DFT results

B20 RuGe [P2₁3]; r2SCAN0 (remark: doubtful); theoretical bandgap energy 1.37 eV [measured: band gap 0.15 eV (B20 cubic, ceramic, electrical resistivity)]
ordered LaPd₂Ga₀.₅Al₀.₅ [P3̄m1]; DFT (r2SCAN); L* value 71; color coordinate a* 6; color parameter b* 6; CIELAB chroma C* 8
V₂AlLaO₈ [P3̄m1]; DFT (r2SCAN); shear modulus 42.6 GPa; Young's modulus 114 GPa; Poisson's ratio σ 0.34; density 4.03 g/cm³; bulk modulus (K) 117 GPa; universal anisotropy index A^U 0.75
Y₄Ra₃O₉ [R32]; DFT (r2SCAN); V/N 17.5 Å³ per atom
Ag₂BaSi₂ [P4/nmm]; DFT (r2SCAN); Bader volume averaged over Ba sites 25.1 Å3; Bader volume averaged over Ag sites 21.5 Å3; Bader volume averaged over Si sites 20.9 Å3
GaPdTeO₆ [C2/c]; DFT (r2SCAN); density of states effective mass for electrons 1.7 m_0; electron effective density of states (Nc) at room temperature 5.6e+19 per cm³; energy offset of the next same-spin conduction band 0.51 eV; energy offset to the CBM of the other spin channel 0.21 eV; mh* 1.7 m_0; valence-band density-of-states effective mass 2.1 m_0
TcUK₂O₆ [Fm3̄m]; hybrid DFT (HSE06); theoretical smallest direct band-gap energy Eg,dir 2.14 eV
ordered TiPtSn₀.₅Si₀.₅ [Pm]; r2SCAN with HSE06 band edges; p-type limit of EF − EV -0.26 eV; n-type doping limit (E_CBM − EF) -0.03 eV
CaGe₂O₅ [P1̄]; DFT (r2SCAN); high-frequency dielectric constant ε∞ (r2SCAN) 3.54
AlPt₆Ge [P4/mmm]; DFT (r2SCAN); number of electrons in occupied 4p states per Ge atom 2.5; occupied Ge 4p band center relative to the Fermi level -5.46 eV
P6/mmm NdGa₂ (0001) deposited on Fm3̄m Rb₂Se (111); r2SCAN+rVV10 (remark: this method failed a lab check: work of separation); work of separation per unit area 0.466 J m⁻²
a-Ge₂₈Se₅₃S₁₉; r2SCAN+rVV10 (remark: a learned potential made the glass); Born effective charge averaged over Ge atoms 2.41 e; Born effective charge averaged over S atoms -1.28 e; Born effective charge averaged over Se atoms -0.81 e
Sn₃TiO₈ [Immm]; DFT (r2SCAN); rms displacement u_rms of Ti along [100] at T = 298 K 0.056 Å; rms displacement of Ti along the b axis at 298 K 0.065 Å; u_rms,∥c(Ti, 298 K) 0.070 Å; rms displacement u_rms of Sn along [100] at T = 298 K 0.049 Å; rms displacement of Sn along the b axis at 298 K 0.059 Å; u_rms,∥c(Sn, 298 K) 0.059 Å
Zn₃B₇O₁₃F [R3c], 300 K; DFT (r2SCAN); third-order anharmonic force in classically sampled thermal configurations as a percent of the harmonic force 11; 4ph percentage of the scattering rate of heat-carrying modes 12; off-diagonal contribution to lattice thermal conductivity in percent 13
Er₃Si₅ on top of CdSe (101̄0); r2SCAN with HSE06 band edges (remark: this method failed a lab check: a barrier's change between two contacts on one III–V crystal; this method failed a lab check: a barrier's change between two nitrides or other such compounds on Si or Ge; 4f levels left out); electron Schottky barrier -0.39 eV; hole Schottky barrier 1.81 eV
AuCu2Al [P4/mmm]; DFT (PBEsol); mean density of states in a window of roughly ±0.2 eV centred on EF 0.300 states/eV per atom; mean Fermi speed 10.88 10⁵ m/s